zinc-blende GaN in F-43m by r2SCAN → G-modulus 113 GPa, Young's modulus of elasticity 284 GPa; vs experimental value: GaN (F-43m): Young's modulus 293 GPa (film, Berkovich nanoindentation); GaN (P63mc): shear modulus 118 GPa
RbRaAs in P63/mmc by r2SCAN → G-modulus 15 GPa, Young's modulus of elasticity 38 GPa
Mn2NbS6 in C2/m by r2SCAN → G-modulus 17 GPa, Young's modulus of elasticity 42 GPa
RbKAg4Te3 in C2/m by r2SCAN+rVV10 → G-modulus 8.3 GPa, Young's modulus of elasticity 22.8 GPa
Ba3PbSn4O12 in P4mm by r2SCAN → G-modulus 97 GPa, Young's modulus of elasticity 239 GPa
NaSc3Ga4Zr2N10 in R3m by r2SCAN → G-modulus 96 GPa, Young's modulus of elasticity 243 GPa
CrMn3P4 in Pm by r2SCAN → G-modulus 73 GPa
Ru3B in Cmcm by r2SCAN → G-modulus 92.3 GPa, Young's modulus of elasticity 253 GPa, ν 0.37, calculated density 11.2 g/cc, bulk modulus 324 GPa, universal anisotropy index (5G_V/GR + KV/KR − 6) 9.3
Sc4RhZnGa2 in R-3m by r2SCAN → G-modulus 44.6 GPa, Young's modulus of elasticity 116 GPa, ν 0.30, calculated density 5.61 g/cc, bulk modulus 97.9 GPa, universal anisotropy index (5G_V/GR + KV/KR − 6) 1.4
tungsten aluminium boride MAB phase by r2SCAN → G-modulus 160 GPa, Young's modulus of elasticity 395 GPa
LaMgNiAl in Amm2 by r2SCAN → G-modulus 37.4 GPa, Young's modulus of elasticity 94.2 GPa, ν 0.26, calculated density 5.05 g/cc, bulk modulus 64.6 GPa, universal anisotropy index (5G_V/GR + KV/KR − 6) 0.56
TlBa2IrNb2O9 in R-3m by r2SCAN → G-modulus 42 GPa, Young's modulus of elasticity 113 GPa
Zr4SiC2P in P-6m2 by r2SCAN → G-modulus 112 GPa, Young's modulus of elasticity 275 GPa, ν 0.22, calculated density 5.79 g/cc, bulk modulus 166 GPa, universal anisotropy index (5G_V/GR + KV/KR − 6) 0.08
SrCaY2In4 in R-3m by r2SCAN → G-modulus 23.2 GPa, Young's modulus of elasticity 59.7 GPa, ν 0.29, calculated density 5.58 g/cc, bulk modulus 47.4 GPa, universal anisotropy index (5G_V/GR + KV/KR − 6) 2.9
YTiSbO6 in P-31c by r2SCAN → G-modulus 75.1 GPa, Young's modulus of elasticity 195 GPa, ν 0.30, calculated density 5.23 g/cc, bulk modulus 155 GPa, universal anisotropy index (5G_V/GR + KV/KR − 6) 0.58
Y6RuIr5 in Immm by r2SCAN → G-modulus 50.0 GPa, Young's modulus of elasticity 134 GPa, ν 0.34, calculated density 11.1 g/cc, bulk modulus 137 GPa, universal anisotropy index (5G_V/GR + KV/KR − 6) 0.26
scheelite-type CaZnF4 by r2SCAN → G-modulus 18.4 GPa, Young's modulus of elasticity 51.1 GPa, ν 0.39, calculated density 3.97 g/cc, bulk modulus 77.5 GPa, universal anisotropy index (5G_V/GR + KV/KR − 6) 8.1
TaMoAs4 in Cm by r2SCAN → G-modulus 88.6 GPa, Young's modulus of elasticity 221 GPa, ν 0.25, calculated density 9.09 g/cc, bulk modulus 142 GPa, universal anisotropy index (5G_V/GR + KV/KR − 6) 0.46
BaSr2(BO3)2 in C2/m by r2SCAN → G-modulus 27.8 GPa, Young's modulus of elasticity 70.2 GPa, ν 0.26, calculated density 4.47 g/cc, bulk modulus 39.8 GPa, universal anisotropy index (5G_V/GR + KV/KR − 6) 4.4
Sr3Ga2GeSi in Imm2 by r2SCAN → G-modulus 35.4 GPa, Young's modulus of elasticity 84.7 GPa, ν 0.20, calculated density 4.39 g/cc, bulk modulus 46.1 GPa, universal anisotropy index (5G_V/GR + KV/KR − 6) 0.15
CsPOS2 in Immm by r2SCAN+rVV10 → G-modulus 6 GPa, Young's modulus of elasticity 16 GPa
BaLaBS4 in P21/m by r2SCAN → G-modulus 23.1 GPa, Young's modulus of elasticity 59.3 GPa, ν 0.28, calculated density 4.24 g/cc, bulk modulus 43.4 GPa, universal anisotropy index (5G_V/GR + KV/KR − 6) 1.4
Ba2AgGa7 in P-4m2, non-spin-polarized by r2SCAN → G-modulus 30.2 GPa, Young's modulus of elasticity 76.4 GPa
Nb3Mo3SnSi in R3 by r2SCAN → G-modulus 111 GPa, Young's modulus of elasticity 285 GPa